Calculated properties

HSE06+SOC run on PbTe [P6₃/mmc, hexagonal] finished: S (undoped, 600 K) = 4 uV/K, S (undoped, 900 K) = 2 uV/K
r²SCAN+SOC run on TiNiPtGa [I-4m2, tetragonal] finished: spin-only saturation magnetization μ₀M_s = 0.21 T
r²SCAN run on PrNb₃O₉ [P2₁/c, monoclinic] (remark: 4f levels left out) finished: convex hull distance ΔE_hull = 0.0 meV atom⁻¹, D_calc = 5.53 g/cm³
GGA-PBE run on BiPS4 [Ibca] finished: formation energy per atom = -0.30 eV/atom
GFN1-xTB (tight binding) run on AlB₄N₃P₂ [R3m, rhombohedral] (remark: doubtful: the gap is so narrow that the bands may be crossed or inverted) finished: theoretical lowest direct bandgap = 0.122 eV
r²SCAN+U+rVV10 run on Co₅TeO₇ [P2₁, monoclinic] finished: total magnetic moment per atom = 0.00 μB/atom
r²SCAN run on Pd₅AuAl [P4/mmm, tetragonal] finished: average QTAIM charge of Pd = -0.37 e, average QTAIM charge of Au = -0.17 e, average QTAIM charge of Al = 2.04 e
LC-ωPBE run on Fr₅CuO₂Po [P4/mmm, tetragonal], +1.5% uniaxial strain along [110] finished: theoretical band gap = 6.03 eV
GGA-PBEsol run on hexagonal Gd2O3 [P-3m1] finished: high-frequency dielectric constant = 5.04, ε_ion = 17.5, optical index n = 2.24, refractive index anisotropy (Δn) = 0.041, reflectance in the transparent region below the gap = 0.147, αel = 9.48 Å³ per formula unit; vs experimental value: Gd2O3 (Ia-3): refractive index 1.96; Gd2O3 (phase not stated): electronic permittivity 4.4 (from n squared)
r²SCAN+rVV10 run on S₂O₆I₂F₂ [P2₁2₁2₁, orthorhombic] finished: theoretical band gap = 2.33 eV
r²SCAN run on Sr₂Ca₃P₄ [P2₁/c, monoclinic] finished: pressure coefficient of the band gap dE_g/dP = -33.2 meV/GPa, theoretical volumetric deformation potential of the energy gap = 1.69 eV, theoretical change in the smallest direct energy gap per unit volumetric strain = 1.82 eV, bulk modulus B = 50.8 GPa
r²SCAN run on Cm₅O₄(SeO₃)₂Cl₃ [C2/m, monoclinic] finished: convex hull distance ΔE_hull = 3 meV atom⁻¹, cohesive energy = 5.48 eV/atom, D_calc = 7.90 g/cm³, net magnetic moment = 0.00 μB per formula unit, formation energy E_f calculated with spin–orbit coupling (SOC) = -2.646 eV/atom
r²SCAN run on Mg₃Te₂Se [Immm, orthorhombic] (remark: doubtful) finished: electron effective mass = 0.25 m₀
r²SCAN run on Ba2Zn7Ga [P-4m2] finished: C11 = 88.4 GPa, C12 = 13.2 GPa, C13 = 39.2 GPa, C33 = 52.3 GPa, C44 = 24.7 GPa, C66 = 0.5 GPa
r²SCAN run on wolframite-type NiMoO₄, neutral oxygen vacancy, O-rich finished: formation energy = 4.21 eV
AFQMC run on As₂SeSCl₂ [Pm, monoclinic] finished: cohesive energy = 2.770 eV/atom
r²SCAN run on NaAsS₂ [P2₁/c, monoclinic], at 300 K finished: κL along a = 1.3 W m⁻¹ K⁻¹, lattice thermal conductivity κl in the b direction = 1.2 W m⁻¹ K⁻¹, LTC along the c-axis = 3.4 W m⁻¹ K⁻¹
r²SCAN+rVV10 run on amorphous (HfO₂)₀.₇₁₈(Sc₂O₃)₀.₂₈₂ (remark: a learned potential made the glass) finished: Cahill minimum lattice thermal conductivity at 300 K = 1.0 W m⁻¹ K⁻¹, high-temperature k_min from the Cahill model = 1.2 W m⁻¹ K⁻¹, longitudinal acoustic velocity = 5.39 km s⁻¹, transverse sound velocity vt = 2.80 km s⁻¹
r²SCAN shifted to the HSE06 gap run on KNaPrTaO₅ [P4/nmm, tetragonal] (remark: 4f levels left out) finished: direct absorption edge (α = 1 μm⁻¹) = 5.88 eV, theoretical optical absorption onset relative to Eg = 0.98 eV, direct absorption edge (α = 10 μm⁻¹) = 6.51 eV, α at 589 nm (direct transitions only) = 0.00 per μm, ideal solar conversion efficiency of a 0.5 micron thick PV cell without phonon-assisted absorption = 0.0 %
r²SCAN run on β-Ge₃N₄ [P6₃/m, hexagonal] finished: thermal pressure coefficient along the a axis at 300 K = 0.90 MPa/K, temperature derivative of thermal pressure in the b direction at 300 K = 0.90 MPa/K, compressive thermal stress along c per unit temperature rise in a fixed cell at 300 K = 1.1 MPa/K
SevenNet-0 (machine-learned potential) run on SrCaSn2O6 [Pmn21] finished: lowest Γ-point phonon frequency excluding acoustic modes (imaginary reported as negative) = 87.97 cm^-1
r²SCAN run on HfGeAs [P4/nmm, tetragonal] finished: bulk resistivity times mean free path along the axis where the product is largest = 46.1 ×10⁻¹⁶ Ω m²
rVV10 run on 1T-NbSe2 [P-3m1], +2.4% uniaxial strain along [11-20] finished: volume per atom = 22.9 Å3/atom; vs experimental value: unstrained NbSe2 (P-6m2): volume 21.56 Å³/atom (diffraction)
PET-MAD-S 1.6 (machine-learned potential) run on Ti₆Sn₂As [P-62m, hexagonal] finished: volume per atom = 17.9 Å3/atom